Lu4PdGa12 in Im-3m, No. 229 was studied in r²SCAN, where its net magnetization equals 0.00 μ_B/atom.

SrLaTiO4 in I4mm was studied in r²SCAN, where its atomic volume equals 13.8 Å³ per atom.

hexagonal NiSb (5 GPa) was studied in GGA-PBEsol, where its lattice parameter a equals 3.870 Å, its unit-cell parameter c equals 5.010 Å, its ρ equals 9.223 g/cc, its average distance from each atom to its closest neighbor equals 2.533 Å, its minimum first-shell distance around Sb equals 2.561 Å and its longest Sb–X distance (X = first-shell neighbor) equals 2.561 Å. Experiment gives NiSb (NiAs type, P63/mmc) at ambient pressure a = 3.94, c = 5.14 Å. Experiment gives NiSb (hexagonal, P63/mmc) at ambient pressure a density of 8.23 g/cm³.

Within rev-vdW-DF2, (H3O)Cl3 in Cm, No. 8 is found to have a ρ of 1.82 g/cc and an energy above the convex hull of competing phases of 13 meV per atom.

HfV3N4 in P4/mmm was studied in GGA-PBE, where its E_form equals -1.12 eV atom⁻¹.

Within GGA-PBE, ordered Ta0.5Nb0.5C in P-3m1, No. 164 (remark: without LO-TO splitting) is found to have a top zone-centre optical mode of 599 1/cm.

Within rev-vdW-DF2, RhSeI in P3m1, No. 156 is found to have a ρ of 7.12 g/cc and an energy above the convex hull of competing phases of 66 meV per atom.

Within GGA-PBEsol, ordered W0.5Mo0.5O3 in Pmma, No. 51 is found to have an E_form of -2.10 eV atom⁻¹.

Within LDA, tetragonal LaC2 (+2.4% isotropic strain within the (001) plane) is found to have an atomic volume of 16.8 Å³ per atom. In experiments on unstrained LaC2 (I4/mmm), the volume is 16.95 Å³/atom (diffraction).

NaCl-type LaS was studied in GGA-PBEsol, where its lattice parameter a equals 5.803 Å, its ρ equals 5.811 g/cc, its average distance from each atom to its closest neighbor equals 2.902 Å and its average distance from La to its 6 nearest neighbors equals 2.902 Å. In experiments on it, a = 5.842 Å (NaCl type) and the density is 5.61 g/cm³ (x-ray).

Within r2SCAN+rVV10, Mg3Si6P8 in P4332, No. 212 (remark: without LO-TO splitting) is found to have a top zone-centre optical mode of 529 1/cm.

Within r2SCAN+U, LiMgVO4 in Cmcm, No. 63 is found to have a ρ of 3.24 g/cc and an energy above the convex hull of competing phases of -4 meV per atom.

CuCN in P63mc was studied in HSE06, where its atomic volume equals 12.6 Å³ per atom.

AsTeCl in P3m1, No. 156 was studied in r2SCAN+rVV10, where its atomic volume equals 26.7 Å³ per atom.

Within at 0 K, r2SCAN+rVV10, Ag2HgI4 in I-42m is found to have a maximum clamped Pockels coefficient r^S of 11.55 pm/V, a maximum clamped electro-optic figure of merit n³r of 136.5 pm/V and a highest ratio of constant-strain n³r to relative permittivity along the field of 16.83 pm/V.

PdAuSn in I4/mmm, No. 139 was studied in GGA-PBEsol, where its ρ equals 12.63 g/cc, its average distance from each atom to its closest neighbor equals 2.748 Å, its lattice parameter a equals 4.092 Å, its unit-cell parameter c equals 13.26 Å and its mean distance between the palladium site and the 12 closest atoms equals 2.853 Å.